DFT results

compound	space group	case	method	volume per atom [Å3/atom]	experiment
In₃Al₅PAs₇	Pm	-	PBEsol	24.4	-
RaAg₂Au₄	C2/m	-	r²SCAN	23.6	-
LaAu	Pnma	-	LDA	25.8	-
Zr₃AuAl₃	Cmcm	-	r²SCAN	19.2	-
Co₄ZnGa₁₁	P2/m	-	r²SCAN	15.2	-
Li4SbN3	Ibca	-	r²SCAN	10.7	-
La4YAu5	P4/mmm	-	PBEsol	25.0	-
Heusler Co2TiAl	Fm-3m	-	r²SCAN	12.3	-
NbRhGe	F-43m	-	PBEsol	17.2	-
ScPaSe4	C2/m	-	r2SCAN+rVV10	28.1	-
BaCaAg₂Sn₂	Imm2	ε_biax = -0.75% in the (100) plane	MACE-MPA-0 (machine-learned potential)	27.9	-
LaCuO3	R-3c	-	r²SCAN	11.5	volume = 11.54 Å³/atom (diffraction)
Li₆Si₂O₇ (lithium pyrosilicate)	R-3	-	r²SCAN	12.3	Li6Si2O7 (P-421m): volume = 9.68 Å³/atom (diffraction)
NiW	Pm-3m	-	PBEsol	13.0	-
(NH₄)₂C₄N₁₂	C2/m	-	r2SCAN+rVV10	9.6	-
Sc₂Rh₄ZnAl	R-3m	-	HSEsol	14.4	-